First-principles data

## TlGdSe$_2$ in No. 166
PBEsol+SOC results
maximum atom-resolved spin moment: 6.726 μ_B
magnitude of the largest atomic orbital magnetic moment: 0.053 μ_B

## Pt$_2$MnSe$_6$ in No. 12
r²SCAN results
maximum atom-resolved spin moment: 3.358 μ_B

## CoPdAg$_2$F$_6$ in No. 2, (110)-oriented surface, film 6.4 angstroms in thickness
r²SCAN results
maximum atom-resolved spin moment: 3.072 μ_B

## NiLaO$_6$Br in No. 149, parallel magnetic moments
revPBE0 results
maximum atom-resolved spin moment: 1.684 μ_B

## Cs2ReCl6 in Fm-3m
DFT-LDA results
maximum atom-resolved spin moment: 1.669 μ_B

## C32H22CuN8O4S4 in P1
rVV10+SOC results
maximum atom-resolved spin moment: 0.328 μ_B
magnitude of the largest atomic orbital magnetic moment: 0.014 μ_B

## 1T-vanadium(II) bromide
HISS results
remark: not the ground state
maximum atom-resolved spin moment: 2.755 μ_B

## oxygen in No. 136
DFT-LDA results
maximum atom-resolved spin moment: 0.626 μ_B

## hexagonal Gd2O3 in P-3m1, +1.12% shear strain between [1-100] and [0001]
TASK results
maximum atom-resolved spin moment: 6.746 μ_B

## CeLi$_3$Sb$_2$ in No. 164
GGA-PBEsol results
maximum atom-resolved spin moment: 0.876 μ_B

## Mg2SiO4 in Cmc21, Mo substituting for Si, 1 in 6
WC results
remark: doubtful: differences from other cells or methods may come from unequal k-meshes, smearings or other settings
maximum atom-resolved spin moment: 0.000 μ_B

## CoAs2O6 in P-31m
PBEsol+SOC results
remark: not the ground state
maximum atom-resolved spin moment: 2.621 μ_B
magnitude of the largest atomic orbital magnetic moment: 0.155 μ_B
experimental value: ordered moment = 2.66 μB (for Co, low-temperature neutron powder diffraction)

## ferric phosphate in No. 88, external pressure of 6 GPa
HSE results
maximum atom-resolved spin moment: 4.238 μ_B
experimental value: FePO4 (Pnma): ordered moment = 4.15 μB (for Fe, at 2 K, by neutron diffraction, on a powder)

## RhCs$_2$F$_4$Cl$_2$ in No. 139, (100)-oriented surface, film 6.9 angstroms in thickness
HSE03 results
maximum atom-resolved spin moment: 0.687 μ_B

## CuS$_2$O$_7$ in No. 2, external pressure of 3 GPa
r²SCAN results
maximum atom-resolved spin moment: 0.749 μ_B

## Fe$_2$CaBa$_3$O$_9$ in No. 164
GGA-PBEsol results
maximum atom-resolved spin moment: 2.127 μ_B

## Ga3Al2N4P in Cm, neutral Ga vacancy (site 3 of 3), 30-atom cell
AM05 results
remark: doubtful: the result may have an error that comes from the set-up or the analysis
maximum atom-resolved spin moment: 0.225 μ_B

## RhTaBaO$_6$ in No. 149
AM05 results
maximum atom-resolved spin moment: 1.036 μ_B